First-principles data

Within r²SCAN+rVV10, SrZn$_4$O$_5$ in P3m1 is found to have a volume per atom of 13.3 Å³/atom.
Be$_2$N in P$\bar{3}$m1 was studied in GGA-PBEsol, where its volume per atom equals 8.1 Å³/atom.
As measured, unstrained WO3 (P21/c) has a volume of 13.22 Å³/atom (diffraction). WO$_3$ (tungstic oxide) in Pm$\bar{3}$m (under biaxial strain of +3.6% in the (111) plane) was studied in SevenNet-l3i5 (machine-learned potential), where its volume per atom equals 14.8 Å³/atom.
ordered Si$_{0.5}$Ge$_{0.5}$ in C2/c was studied in GFN1-xTB (tight binding), where its volume per atom equals 23.1 Å³/atom.
Within r2SCAN meta-GGA, LuZrO$_3$F in R$\bar{3}$m is found to have a volume per atom of 11.7 Å³/atom.
Fe4Ir2GaSi in P-4m2 was studied in r2SCAN meta-GGA, where its volume per atom equals 12.6 Å³/atom.
Within HSE06 hybrid DFT, Sr$_2$NiH$_4$ in I4/mmm is found to have a volume per atom of 14.4 Å³/atom.
Within r2SCAN meta-GGA, Zr$_4$NiSn in P4/mcc is found to have a volume per atom of 20.9 Å³/atom.
Within r2SCAN meta-GGA, Th$_2$OsZn in P2$_1$/m is found to have a volume per atom of 24.4 Å³/atom.
BaAg$_2$CuF$_8$ in I$\bar{4}$ was studied in r2SCAN meta-GGA, where its volume per atom equals 13.9 Å³/atom.
ZrNiPd$_2$ in P4/mmm was studied in r2SCAN meta-GGA, where its volume per atom equals 15.0 Å³/atom.
W$_2$MoGeC$_4$ in P3m1 was studied in GGA-PBEsol, where its volume per atom equals 12.4 Å³/atom.
Nb$_2$PtNi in P4/mmm was studied in r²SCAN-L, where its volume per atom equals 15.4 Å³/atom.
Within PET-MAD-S 1.6 (machine-learned potential), CuGe$_2$Sb$_3$ in Imm2 is found to have a volume per atom of 27.9 Å³/atom.
Sc$_5$Pd$_2$Au in I4/mcm was studied in r2SCAN meta-GGA, where its volume per atom equals 20.2 Å³/atom.
InSbSe$_3$ in Cmc2$_1$ (-1.5% uniaxial deformation along [100]) was studied in rVV10, where its volume per atom equals 27.9 Å³/atom.
Within r2SCAN meta-GGA, ordered Ba$_{0.25}$Sr$_{2.75}$AlO$_4$F in P422 is found to have a volume per atom of 14.3 Å³/atom.
Within r2SCAN meta-GGA, Zr$_2$Rh$_5$Pt in Pbam is found to have a volume per atom of 15.3 Å³/atom.
Ir$_5$CuGa$_6$ in P2/m was studied in r2SCAN meta-GGA, where its volume per atom equals 13.9 Å³/atom.
Cs$_2$NpO$_2$F$_4$ in C2/m was studied in r²SCAN+U, where its volume per atom equals 20.3 Å³/atom.
NaAmTiO$_4$ in P2$_1$/m was studied in r2SCAN meta-GGA, where its volume per atom equals 12.8 Å³/atom.
NbMo in Cmmm was studied in r2SCAN meta-GGA, where its volume per atom equals 16.7 Å³/atom.
WTiSiGe in Pmm2 was studied in GGA-PBEsol, where its volume per atom equals 14.9 Å³/atom.
Within HSE06 hybrid DFT, Lu$_2$NbPO$_8$ in P$\bar{4}$2m is found to have a volume per atom of 11.2 Å³/atom.
Within r²SCAN0, CrB-type yttrium monosilicide in Cmcm is found to have a volume per atom of 21.5 Å³/atom.
Ba$_2$AgTe$_4$ in P$\bar{4}$m2 was studied in r²SCAN+rVV10, where its volume per atom equals 34.0 Å³/atom.
RuPtAgAl3 in Amm2 was studied in BEEF-vdW, where its volume per atom equals 15.3 Å³/atom.
Within PET-OMat-S (machine-learned potential), AgCuAl$_2$ in I$\bar{4}$m2 is found to have a volume per atom of 15.2 Å³/atom.
Within r²SCAN+U, a disordered solid solution of Ni$_x$Mn$_{1-x}$WO$_4$ (x = 0.25) in P2/c is found to have a volume per atom of 11.4 Å³/atom.
Within DFT-LDA, Al$_4$AsTe$_3$ in I4/mmm is found to have a volume per atom of 22.4 Å³/atom.
Within DFT-LDA, LaAgO$_3$ in Ama2 is found to have a volume per atom of 14.2 Å³/atom.
RbY2CsS4 in P-6m2 was studied in r2SCAN meta-GGA, where its volume per atom equals 28.2 Å³/atom.